strontium fluorosilicate (space group Fm-3m, no. 225) by r2SCAN meta-GGA => V/N 17 Å³/atom
Ca2Ni4AgSn3 (space group P-4m2) by HSE06 hybrid DFT => V/N 19 Å³/atom
PtHgF6 (space group R-3, no. 148), -0.8% uniaxial strain along [0001] by SevenNet-0 (machine-learned potential) => V/N 15 Å³/atom
SnPbGe2Te6 (space group P312, no. 149), -1% biaxial strain in the (0001) plane by DFT-LDA => V/N 30 Å³/atom
orthorhombic Bi2Se3 (space group Pnma) by r²SCAN+rVV10 => V/N 28 Å³/atom [expt.: volume 28.11 Å³/atom (diffraction)]
Li2TlReCl8 (space group P-1) by r²SCAN+rVV10 => V/N 24 Å³/atom
AsSeI (space group P21/m, no. 11) by DFT-LDA => V/N 28 Å³/atom [expt.: AsSeI (P21/c): volume 30.09 Å³/atom (diffraction)]
LuMn6AlGe5 (space group P-6m2, no. 187) by r2SCAN meta-GGA => V/N 15 Å³/atom
Ca3RuFe2O9 (space group P-3m1, no. 164) by r2SCAN meta-GGA => V/N 11 Å³/atom
MgZnPb4Sn2Se4S4 (space group Pm, no. 6), at 4 GPa by DFT (PBEsol) => V/N 23 Å³/atom
Ga6AlAsSb6 (space group Imm2) by r2SCAN meta-GGA => V/N 28 Å³/atom
RbPrSe4 (space group I4/mcm, no. 140) by r²SCAN+rVV10 => V/N 29 Å³/atom
Ruddlesden-Popper Ba2ZrO4, -3% biaxial strain in the (001) plane by HSE06 hybrid DFT => V/N 16 Å³/atom [expt.: unstrained Ba2ZrO4 (I4/mmm): volume 17.16 Å³/atom (diffraction)]
TiTaRe3 (space group Fmm2, no. 42) by PET-OMat-S (machine-learned potential) => V/N 16 Å³/atom
bowieite (rhodium sesquisulfide) by optB88-vdW => V/N 16 Å³/atom [expt.: volume 15.54 Å³/atom (diffraction)]
V2CuGa (space group Pmmm) by optPBE-vdW => V/N 13 Å³/atom
KBa2TeO6 (space group P21/c, no. 14) by r2SCAN meta-GGA => V/N 17 Å³/atom
MgScZr (space group P4/nmm) by r²SCAN+rVV10 => V/N 23 Å³/atom
K3PaU3S8 (space group R-3m, no. 166) by r²SCAN+rVV10 => V/N 28 Å³/atom
AgCuZnGeTe4 (space group I-4, no. 82), +2% biaxial strain in the (001) plane by DFT (PBEsol) => V/N 28 Å³/atom
alpha-oxygen, -1.5% biaxial strain in the (100) plane by DFT-LDA => V/N 15 Å³/atom
La2Ag3In4Al (space group P-4m2) by r2SCAN meta-GGA => V/N 24 Å³/atom
YCo2B2 (space group I4/mmm, no. 139) by r2SCAN meta-GGA => V/N 12 Å³/atom [expt.: volume 11.84 Å³/atom (diffraction)]
Zr2WN3 (space group P-3m1, no. 164) by DFT-LDA => V/N 11 Å³/atom